Computed values

When ThAg2P2 in P-3m1 is calculated with r2SCAN, the volume is 21 Å³ per atom. When SrIrGe2 in R-3m (+1.5% isotropic strain within the (0001) plane) is calculated with PET-OMAD-S (machine-learned potential), the volume is 21 Å³ per atom. We ran r2SCAN on Nb3CuAl3Si2 in P-62m and found that its volume is 15 Å³ per atom. We ran PBEsol on Ti8Co6PdPt in P2/m (remark: doubtful) and found that its volume is 13 Å³ per atom. When dihafnium silicide in I4/mcm (ε_[110] = -1%, uniaxial) is calculated with r2SCAN, the volume is 18 Å³ per atom. Experiment gives NbAu2 (P6/mmm) a volume of 16.69 Å³/atom (diffraction). We ran r2SCAN on NbAu2 in I4/mmm and found that its volume is 17 Å³ per atom. We ran PBEsol on Sc2PN in R-3m and found that its volume is 14 Å³ per atom. When InSc3O6 in R-3 is calculated with AM05, the volume is 13 Å³ per atom. When SmCu3Al4O12 in Im-3 is calculated with r²SCAN+U, the volume is 9 Å³ per atom. In experiments on unstrained BaBiO3 (C2/m), the volume is 16.51 Å³/atom (diffraction). We ran r2SCAN on monoclinic barium bismuthate in C2/m (+2% isotropic strain within the (001) plane) and found that its volume is 17 Å³ per atom. We ran MACE-MPA-0 (machine-learned potential) on infinite-layer LaNiO2 (external pressure of 5 GPa) and found that its volume is 13 Å³ per atom. When Ni7AgIn4 in Imm2 (external pressure of 5 GPa) is calculated with MACE-MPA-0 (machine-learned potential), the volume is 14 Å³ per atom. We ran HSE06 on Ba2CoGa in R3m and found that its volume is 36 Å³ per atom. We ran BEEF-vdW on NbIrZn in Cmcm and found that its volume is 16 Å³ per atom. When HfMoP in P-62m is calculated with r2SCAN, the volume is 16 Å³ per atom. When Cu2Ag7 in C2/m is calculated with r2SCAN, the volume is 16 Å³ per atom. We ran r2SCAN on Y4AlSn3 in Pmm2 and found that its volume is 27 Å³ per atom. We ran r²SCAN+rVV10 on Te2S5 in P42/nmc and found that its volume is 23 Å³ per atom. We ran PET-OMAD-S (machine-learned potential) on HfWO5 in C2/m and found that its volume is 14 Å³ per atom. When Ba2Ag2WTe5 in P-1 is calculated with r2SCAN, the volume is 34 Å³ per atom. When TiS2 (C2/m) is measured, the volume is 39.12 Å³/atom (diffraction). We ran r²SCAN+rVV10 on c-titanium disulfide (spin polarization neglected) and found that its volume is 19 Å³ per atom. When LaYCu4 in F-43m is calculated with SevenNet-0 (machine-learned potential), the volume is 18 Å³ per atom. We ran r²SCAN+rVV10 on C17H16ClNO in P21 and found that its volume is 10 Å³ per atom. When Nb2NiAl3 in R-3m is calculated with TM, the volume is 15 Å³ per atom.